At the DFT (r2SCAN) level, BaHP in R3m, no. 160 shows a formation energy from the elements of -0.91 eV/atom.

According to hybrid DFT (HSE06), PNO in P-4 (remark: doubtful: it includes the strain energy of another functional's geometry) has a formation energy from the elements of -1.20 eV/atom. In the lab, PNO (alloy, I-42d) shows a formation enthalpy of -371.7 kJ/mol, or -1.284 eV/atom (298 K, high-temperature solution calorimetry in sodium molybdate melt).

At the PET-MAD-S 1.6 (machine-learned potential) level, Cl$_6$LuY in Fm$\bar{3}$m, no. 225 shows a formation energy from the elements of -2.54 eV/atom.

According to OFR2, Lu3Zr2N4 in P-3m1 has a formation energy from the elements of -1.80 eV/atom.

According to DFT (r2SCAN), cubic magnesium fluorozirconate has a formation energy from the elements of -3.97 eV/atom.

At the DFT (r2SCAN) level, PbGe$_4$O$_9$ (lead tetragermanate) in P321, no. 150 shows a formation energy from the elements of -1.73 eV/atom.

According to PET-MAD-S 1.6 (machine-learned potential), AgAuMgTi in F$\bar{4}$3m, no. 216 has a formation energy from the elements of -0.25 eV/atom.

At the DFT-PBEsol level, MoNi$_2$Ru in Pmm2, no. 25 shows a formation energy from the elements of -0.02 eV/atom.

According to DFT (r2SCAN), Al$_2$Fe$_3$ in Fdd2, no. 43 has a formation energy from the elements of -0.15 eV/atom.

At the DFT (r2SCAN) level, Al$_{11}$Re$_4$ in P$\bar{1}$, no. 2 shows a formation energy from the elements of -0.37 eV/atom.

According to DFT-PBEsol, MoPt$_2$Se$_5$Te in P3m1, no. 156 (remark: doubtful: it includes the strain energy of another functional's geometry) has a formation energy from the elements of -0.28 eV/atom.

According to DFT (r2SCAN), Ba3PdSn3 in C2/m has a formation energy from the elements of -0.77 eV/atom.

At the DFT (r2SCAN) level, Co2Ni4Rh3 in P-1 shows a formation energy from the elements of 0.01 eV/atom.

According to r2SCAN+rVV10, LaOSbZn in P4/nmm, no. 129 has a formation energy from the elements of -1.96 eV/atom.

At the r2SCAN+rVV10 level, InSb (indium monoantimonide) shows a formation energy from the elements of -0.20 eV/atom. Measurements on it find a formation enthalpy of -30.5 kJ/mol (cubic, 298 K).

According to r2SCAN+rVV10, BrHg$_3$ITe$_2$ in C2/m, no. 12 has a formation energy from the elements of -0.35 eV/atom.

At the DFT (r2SCAN) level, LaNO$_2$Sc$_2$ in P$\bar{3}$m1, no. 164 shows a formation energy from the elements of -2.84 eV/atom.

According to MACE-MPA-0 (machine-learned potential), Sr3Ir in P6322 has a formation energy from the elements of -0.16 eV/atom.

According to rev-vdW-DF2, HfPd2Cu in I4/mmm has a formation energy from the elements of -0.66 eV/atom.

At the r2SCAN+rVV10 level, NaHg2Br in Cmcm shows a formation energy from the elements of -0.81 eV/atom.

According to HSE06+D3, Rb$_2$S$_4$Se in C2, no. 5 has a formation energy from the elements of -0.65 eV/atom.

According to DFT (LDA), CuGeSiTa in P4/nmm, no. 129 has a formation energy from the elements of -0.31 eV/atom.

According to r2SCAN+U, BaInNiO$_4$ in Pnma, no. 62 has a formation energy from the elements of -1.93 eV/atom.

At the DFT (LDA) level, BiLaO$_4$ in C2/c, no. 15 (remark: doubtful: it includes the strain energy of another functional's geometry) shows a formation energy from the elements of -2.34 eV/atom.